Simulation summary

GGA-PBE run on EuGd2Se4 in I-42d finished: site magnetic moment (max.) = 6.86 μ_B, net magnetization = 0.00 T, energy change from FM to the most stable non-FM ordering = -19 meV per magnetic atom
r2SCAN+rVV10 run on rhombohedral BiGaTeZn in R3m, no. 160 finished: formation energy from the elements = -0.23 eV per atom
r²SCAN run on LaCoAl4 in Pmma finished: cell volume per atom = 18.1 Å³/atom; vs experiment: volume 18.40 Å³/atom (diffraction)
r²SCAN run on Ni2TiRuO6 in R3 finished: volumetric mass density = 6.01 g/cm^3, signed distance to the hull of all other phases (positive above) = 45 meV/atom, cohesive energy per atom = 5.52 eV per atom, DOS(E_F) = 0.11 per eV per atom
r2SCAN, of the electrons alone, at long wavelengths run on orthorhombic Rb2SnO3 (rubidium stannate) in Cmcm, no. 63 finished: index of refraction (n) = 1.741, optical birefringence = 0.092
r²SCAN run on tetragonal CMoTi in I41md, no. 109 finished: N(E) within ~0.2 eV of E_F = 0.621 states/eV per atom, modulus of rigidity (Hill average) = 73.81 GPa, E_VRH = 197.5 GPa, single-crystal elastic constant C11 = 434.3 GPa, single-crystal elastic constant C12 = 141.6 GPa, single-crystal elastic constant C13 = 112.2 GPa
GGA-PBEsol run on C49 hafnium disilicide finished: N(E) within ~0.2 eV of E_F = 0.239 states/eV per atom, modulus of rigidity (Hill average) = 102.0 GPa, E_VRH = 246.7 GPa, isotropic Poisson ratio (VRH) = 0.210, v_L (polycrystal) = 5.827 km s⁻¹, polycrystalline shear wave velocity = 3.532 km s⁻¹
GW (G0W0@LDA) run on zinc-blende aluminum phosphide in F-43m, no. 216, at p = 8 GPa finished: computed E_g^dir = 4.600 eV; vs experiment: AlP (zincblende, F-43m) at ambient pressure: smallest direct gap 3.62 eV (300 K, excitonic gap, photoluminescence)
r²SCAN run on tetragonal Fe2GaLi in I4/mmm, no. 139 finished: total magnetic moment per atom = 1.25 Bohr magnetons per atom
SevenNet-l3i5 (machine-learned potential) run on hexagonal AlCWZr in P-6m2, no. 187, neutral Zr vacancy, pure-element reservoirs, 32-atom supercell finished: E_f = 3.17 eV
LDA run on NiFeSb in F-43m (remark: not the ground state) finished: formation energy from the elements = 0.12 eV per atom
rev-vdW-DF2 run on α-tin selenide in Pnma, no. 62, atomically thin sheet, 1 layer thick finished: cleavage energy = 0.50 J m⁻²
MACE-MPA-0 (machine-learned potential) run on orthorhombic Se4TiZr in Pmmn, no. 59 finished: cell volume per atom = 30.2 Å³/atom; vs experiment: Se4TiZr (P2/m): volume 23.13 Å³/atom (diffraction)
r²SCAN run on cubic Na2O (sodium oxide) in Fm-3m, no. 225 finished: formation energy from the elements = -1.36 eV per atom; vs experiment: formation enthalpy -99.4 kcal/mol (anti-fluorite, 298 K)
PBEsol+DMFT at 600 K with a fixed double counting, paramagnetic run on Heusler Co2GeZn, double counting: fixed, kelvin: 600 finished: DMFT bandgap E_g in the PM phase = 0.0 eV, mass renormalisation factor within DMFT = 1.5, electronic specific heat coefficient γ per formula unit from dynamical mean-field theory = 9.9 mJ/(mol K²), largest screened local moment along one axis from paramagnetic DMFT = 0.2 μ_B, largest instantaneous local magnetic moment along one axis from DMFT = 1.35 μ_B
rev-vdW-DF2 run on cubic CLu3Pb in Pm-3m, no. 221 finished: computed band gap = 0.00 eV
PBEsol on HSE06 bands + SOC run on cubic boron arsenide in F-43m, no. 216, at p = 8 GPa finished: directionally averaged electron mobility at 300 K = 1440 cm² V⁻¹ s⁻¹, hole mobility μ_h at 300 K (averaged over directions) = 2096 cm² V⁻¹ s⁻¹
r2SCAN+U run on tetragonal F2O9V4 in I4mm, no. 107 finished: volumetric mass density = 2.63 g/cm^3, signed distance to the hull of all other phases (positive above) = 55 meV/atom
r2SCAN+rVV10 run on monoclinic Ni3O6U in C2/m, no. 12 finished: formation energy from the elements = -1.99 eV per atom
r²SCAN run on hexagonal CoSiTa in P-62m, no. 189, spin-unpolarized finished: volumetric mass density = 11.29 g/cm^3, cohesive energy per atom = 6.33 eV per atom, DOS(E_F) = 0.596 per eV per atom
HSEsol run on La4RuBrCl3 in P-1 finished: cell volume per atom = 31.0 Å³/atom
HSE run on trigonal Cd2InS4Y in P-3m1, no. 164 finished: total magnetic moment per atom = 0.00 Bohr magnetons per atom
r²SCAN run on rhombohedral Ba2BiI4Rb3 in R-3m, no. 166 finished: volumetric mass density = 4.21 g/cm^3, signed distance to the hull of all other phases (positive above) = 1 meV/atom, cohesive energy per atom = 3.04 eV per atom
r2SCAN, from the Fermi surface run on orthorhombic Pd2Si3Y3 in Cmcm, no. 63 finished: ⟨ω_p⟩ = 2.58 eV
GGA-PBE run on cubic AlIrMgPd in F-43m, no. 216 finished: volumetric mass density = 9.91 g/cm^3, signed distance to the hull of all other phases (positive above) = 87 meV/atom, cohesive energy per atom = 4.73 eV per atom, DOS(E_F) = 0.37 per eV per atom
GGA-PBEsol run on orthorhombic CMoW in Pmn21, no. 31 finished: bulk modulus K = 335 GPa
r2SCAN+U+rVV10 run on monoclinic Br4MnSr in P2/m, no. 10 finished: volumetric mass density = 4.06 g/cm^3, signed distance to the hull of all other phases (positive above) = 71 meV/atom
r²SCAN run on cubic MoRuZr2 in Fm-3m, no. 225, wavelength: 633, thickness: 10 finished: minimum plasma frequency over polarization directions = 7.11 eV, R at 633 nm = 53 %, plasmonic FOM (−Re ε/Im ε) at 633 nm = 0.00, CIELAB lightness = 78, a* (CIE 1976 L*a*b*) = 0.00, CIELAB b* = 0.00
PBE+D3(BJ) run on trigonal SSeW in P3m1, no. 156, atomically thin sheet, 1 layer thick finished: cleavage energy = 0.58 J m⁻²
PBEsol+DMFT at 600 K with a fixed double counting run on Ni2CoSe4 in Fd-3m, double counting: fixed, kelvin: 600 finished: magnetic-ion character at the poorer band edge in DMFT, set to 0 if gapless or if a wide band determines the gap = 0.0 %
HSE run on LiMnAs in P4/nmm finished: site magnetic moment (max.) = 4.30 μ_B, net magnetization = 0.00 T; vs experiment: ordered moment 3.72 μB (for Mn, at 1.6 K, by neutron diffraction, on a powder)
r²SCAN run on TiNbC2 in R-3m, on the lattice of TiCrC2 finished: N(E) within ~0.2 eV of E_F = 0.262 states/eV per atom, average electron speed at the Fermi level = 7.235 10⁵ m/s